DFT results

When MgSn2HgSe4 [P2/m] is calculated with PET-OMAD-S (machine-learned potential), the lowest Γ-point phonon frequency excluding acoustic modes (imaginary reported as negative) is 36.54 1/cm, the mean coefficient of linear thermal expansion at T = 300 K is 22.50 ppm/°C, the macroscopic Grüneisen parameter at 300 K is 2.289, the constant-pressure heat capacity at 300 K is 203.68 J/(mol K) and the absolute entropy at 298.15 K is 363.68 J/(mol K).
We ran PBEsol+DMFT on tetragonal Y2RuF2 [I4/mmm] and found that its electronic heat capacity coefficient is 2.170 mJ/(mol K²).
When monoclinic Li2Ag3NpS6 [C2/m] is calculated with DFT-r2SCAN, the formation energy relative to the convex hull is 90 meV/atom, the cohesive energy Ec is 3.64 eV/atom, the DOS at the Fermi level is 0.36 per eV per atom, the band value of the electronic specific heat coefficient is 10.2 mJ/(mol K²), the crystal density is 5.62 g/cm^3 and the SOC-corrected formation energy is -0.832 eV/atom.
We ran DFT-r2SCAN on tetragonal Ti2NbBi [P4/mmm] and found that its formation energy relative to the convex hull is 19 meV/atom, its cohesive energy Ec is 4.69 eV/atom, its DOS at the Fermi level is 0.74 per eV per atom, its band value of the electronic specific heat coefficient is 7.00 mJ/(mol K²), its crystal density is 8.72 g/cm^3 and its SOC-corrected formation energy is -0.141 eV/atom.
When Sr2PdGa10 [I4/mmm] is calculated with DFT-r2SCAN, the formation energy relative to the convex hull is 0.0 meV/atom, the cohesive energy Ec is 3.26 eV/atom, the DOS at the Fermi level is 0.28 per eV per atom, the band value of the electronic specific heat coefficient is 8.5 mJ/(mol K²) and the crystal density is 6.26 g/cm^3.
When tetragonal Ir2Co3 [I4/mmm] is calculated with PBEsol+DMFT, the electronic heat capacity coefficient is 67.95 mJ/(mol K²).
When tetragonal CoCu2Al3 [P4/mmm] is calculated with DFT-r2SCAN, the formation energy relative to the convex hull is 3 meV/atom, the cohesive energy Ec is 4.23 eV/atom, the DOS at the Fermi level is 0.17 per eV per atom, the band value of the electronic specific heat coefficient is 2.40 mJ/(mol K²) and the crystal density is 5.96 g/cm^3.
When Pd3PtGe [C2/m] is calculated with DFT-r2SCAN, the formation energy relative to the convex hull is 81 meV/atom, the cohesive energy Ec is 4.64 eV/atom, the DOS at the Fermi level is 0.46 per eV per atom, the band value of the electronic specific heat coefficient is 5.45 mJ/(mol K²), the crystal density is 12.85 g/cm^3 and the SOC-corrected formation energy is -0.260 eV/atom.
We ran DFT-r2SCAN on Mn4AuGaN2 [P-6m2] and found that its formation energy relative to the convex hull is 73 meV/atom, its cohesive energy Ec is 4.03 eV/atom, its DOS at the Fermi level is 0.43 per eV per atom, its band value of the electronic specific heat coefficient is 8.16 mJ/(mol K²), its crystal density is 8.43 g/cm^3 and its SOC-corrected formation energy is -0.440 eV/atom.
We ran PBEsol+DMFT on rhombohedral Sr3Cr2C8 [R-3m] and found that its electronic heat capacity coefficient is 34.18 mJ/(mol K²).
When cubic Tl2PdCl6 [Fm-3m] is calculated with r2SCAN+rVV10, the isochoric molar heat capacity at 50 K is 99.0 J/(mol K), the isochoric molar heat capacity at 100 K is 153.9 J/(mol K), the isochoric molar heat capacity at 200 K is 198.0 J/(mol K), the isochoric molar heat capacity at 298 K is 211.5 J/(mol K), the isochoric molar heat capacity at 600 K is 221.4 J/(mol K) and the isochoric molar heat capacity at 1000 K is 223.2 J/(mol K).
We ran PBEsol+DMFT on triclinic RhNi3Ag2 [P1] (remark: doubtful: the cells may differ in a second way, such as a distortion that only some of them made, so their differences needn't come from the stated change) and found that its electronic heat capacity coefficient is 52.086 mJ/(mol K²).
When orthorhombic Lu2IBr5 [F222] is calculated with r2SCAN, quasi-harmonic to first order, at constant pressure, with the electrons' part, if any, the heat capacity at constant pressure at 300 K (r2SCAN) is 196.8 J/(mol K).
We ran DFT-r2SCAN on tetragonal Pt8In [I4/mmm] and found that its formation energy relative to the convex hull is 0.0 meV/atom, its cohesive energy Ec is 5.51 eV/atom, its DOS at the Fermi level is 1.05 per eV per atom, its band value of the electronic specific heat coefficient is 22.23 mJ/(mol K²), its crystal density is 19.73 g/cm^3 and its SOC-corrected formation energy is -0.180 eV/atom.
We ran DFT-PBEsol on tetragonal Sc2PS [P4/mmm] and found that its mean coefficient of linear thermal expansion at T = 300 K is 10.45 ppm/°C, its macroscopic Grüneisen parameter at 300 K is 1.608, its constant-pressure heat capacity at 300 K is 90.52 J/(mol K) and its absolute entropy at 298.15 K is 94.88 J/(mol K).
When tetragonal Hf2ZrNi4P4 [I-42m] is calculated with PBEsol+DMFT, the electronic heat capacity coefficient is 6.51 mJ/(mol K²).
We ran r2SCAN+U on Gd2Mo2O7 [I41/a] and found that its V(300 K) is 12.85 A^3/atom, its density ρ at T = 300 K is 7.26 g/cm^3, its static bulk modulus B0 is 194 GPa, its B(0 K) is 190 GPa, its B(300 K) is 186 GPa and its Cp(300 K) is 221 J/(mol K). As measured, Gd2Mo2O7 (Fd-3m) has a bulk modulus of 151.8 GPa (powder, 295 K, synchrotron XRD in a diamond anvil cell).
We ran DFT-r2SCAN on NiIn with Zn on 3 of 12 Ni sites and Al on 1 of 12 In sites and found that its relative volume of formation is -5.41 %, its enthalpy of formation from the elements is -0.209 eV/atom and its energy above the convex hull of competing phases is 0.044 eV/atom.
We ran DFT-r2SCAN on tetragonal Co2FeGe [P4/mmm] and found that its formation energy relative to the convex hull is 115 meV/atom, its cohesive energy Ec is 4.59 eV/atom, its DOS at the Fermi level is 0.23 per eV per atom, its band value of the electronic specific heat coefficient is 2.16 mJ/(mol K²) and its crystal density is 8.67 g/cm^3.
When CaYSi2 [Cmcm] is calculated with DFT-r2SCAN, the formation energy relative to the convex hull is 35 meV/atom, the cohesive energy Ec is 4.60 eV/atom, the DOS at the Fermi level is 0.22 per eV per atom, the band value of the electronic specific heat coefficient is 2.04 mJ/(mol K²) and the crystal density is 3.33 g/cm^3.
We ran r2SCAN+rVV10 on cubic NpPdBi [F-43m] and found that its formation energy relative to the convex hull is 0.0 meV/atom, its cohesive energy Ec is 4.69 eV/atom, its DOS at the Fermi level is 0.04 per eV per atom, its band value of the electronic specific heat coefficient is 0.27 mJ/(mol K²), its crystal density is 11.86 g/cm^3 and its SOC-corrected formation energy is -0.640 eV/atom.
When trigonal Cu2ZnGe2 [P3m1] is calculated with PET-MAD, harmonic, on a structure that the potential relaxed and DFT didn't, the edge ratio ν_high/ν_low of the lowest-lying vibrational band gap predicted by an ML potential (1 for a gapless spectrum) is 1, the zero-point energy from a machine-learned potential is 30.7 meV/atom and the S_vib (298 K, MLIP) is 172.5 J/(mol K).
We ran r2SCAN+U on trigonal Sc4V2O9 [P-3c1] and found that its S_vib(50 K) is 8 J/(mol K), its S_vib(100 K) is 42 J/(mol K), its S_vib(200 K) is 150 J/(mol K), its S_vib(298 K) is 253 J/(mol K), its S_vib(600 K) is 478 J/(mol K) and its S_vib(1000 K) is 662 J/(mol K).
We ran DFT-r2SCAN on hexagonal Co2ZrGa [P6_3/mmc] and found that its formation energy relative to the convex hull is 103 meV/atom, its cohesive energy Ec is 4.83 eV/atom, its DOS at the Fermi level is 0.57 per eV per atom, its band value of the electronic specific heat coefficient is 5.40 mJ/(mol K²) and its crystal density is 7.85 g/cm^3.